DFT results

Crystal & Space group & Case & experiment & Theory & Remark & Result \\
\hline
Be3Mn4Ge3O12S & P-43n & at 600 K & - & r2SCAN+U & - & lattice thermal conductivity 4.7 W/m-K; lattice contribution to thermal conductivity in the isotopically pure limit 4.8 W/m-K; lattice contribution to the thermal conductivity with 100 nm grains 2.9 W/m-K; lattice thermal diffusivity (D_lat) 1.7 mm²/s; volumetric specific heat at constant volume 2.82 MJ/(m³ K); heat-capacity-weighted mean anharmonic linewidth relative to frequency (%) 2.6 \\
Zr₃Ir₄Ge₂Si₂ & No. 71 & - & - & r2SCAN meta-GGA & - & (ρλ)_max (worst transport axis) 24.0 ×10⁻¹⁶ Ω m² \\
Rh₄BiSb₁₂ & No. 204 & - & - & r2SCAN meta-GGA & - & shortest Rh–Sb bond length 2.64 angstrom; shortest Bi–Sb bond length 3.47 angstrom \\
Tl4CaPu3O12 & Im-3m & - & - & r2SCAN+U & - & Tl 6s PDOS per atom integrated over occupied states 1.8; mean energy of the filled thallium 6s states measured from the valence band edge -2.92 eV; Tl 6p PDOS per atom integrated over occupied states 0.5; mean energy of the filled thallium 6p states measured from the valence band edge -3.10 eV; Pu 6d PDOS per atom integrated over occupied states 1.7; mean energy of the filled plutonium 6d states measured from the valence band edge -4.16 eV \\
BiCuTe₂ & No. 62 & - & - & r2SCAN meta-GGA & - & bulk modulus 36 GPa \\
Cs₃Cu₂NpBr₉ & No. 164 & - & - & r2SCAN+U+rVV10 & - & shortest Cu–Br bond length 2.44 angstrom; shortest Np–Br bond length 2.76 angstrom; shortest Cs–Br bond length 3.72 angstrom \\
AgIn₅Te₈ & No. 111 & 300 K & - & r2SCAN+rVV10 & - & median mean free path of heat-carrying phonons 32 nm; thermal-conductivity-weighted median phonon group velocity 1.2 km s⁻¹; κ-weighted median phonon relaxation time 24 ps \\
Ba₂OTe & No. 129 & gap: HSE06 & - & the Bethe-Salpeter equation (on r2SCAN's bands) & - & Eb^BSE (lowest singlet exciton) 0.193 eV; first bright exciton energy above S1 160 meV; offset above S1 of the lowest singlet exciton that is not optically dark 160 meV; energy of the lowest singlet exciton relative to the lowest triplet 8.1 meV \\
copper germanium telluride (Cu₂GeTe₃) & No. 157 & - & - & GGA-PBEsol & without LO-TO splitting & highest optical phonon frequency at Γ 210 1/cm \\
CuTiTaS₄ & No. 74 & - & - & r2SCAN meta-GGA & - & band center ε_3p − EF of occupied S states -4.54 eV \\
C₃H₉Cl₂N₅ & No. 2 & - & - & HSE06 hybrid DFT & - & calculated band gap 5.0 eV \\
θ-alumina & - & migration of the Sc_Al–V_Al pair, q=-3 & - & r2SCAN meta-GGA & - & Em along [0 1 0] 2.57 eV; highest saddle-point energy for solute jumps 1.82 eV; upper-bound estimate of the (1 0 0) in-plane migration energy barrier 2.76 eV; upper bound for the barrier height of long-range 3-D migration 3.22 eV \\
Ca3GaAl & Cmcm & - & - & r2SCAN meta-GGA & - & Ca 3d projected DOS at the Fermi level (states/eV per Ca atom) 0.32; Ga 4s projected DOS at the Fermi level (states/eV per Ga atom) 0.040; Ga 4p projected DOS at the Fermi level (states/eV per Ga atom) 0.37; Al 3p projected DOS at the Fermi level (states/eV per Al atom) 0.55 \\
Na₂Eu(CO₃)F₃ & No. 61 & - & - & r2SCAN meta-GGA & - & shortest C–O bond length 1.26 angstrom; shortest Na–F bond length 2.21 angstrom; shortest Na–O bond length 2.25 angstrom; shortest Eu–F bond length 2.34 angstrom \\
rocksalt yttrium nitride & - & - & smallest direct gap = 1.45 eV (powder, optical absorption edge) & PBE+D3 & - & calculated direct gap Eg^dir 0.55 eV \\
TiTaO₄ & No. 7 & - & - & r2SCAN+U & - & hole eff. mass (19° from a) 5.1 m₀; hole mass along the b-axis 5.4 m₀; hole effective mass at 19° from the c* axis 14 m₀ \\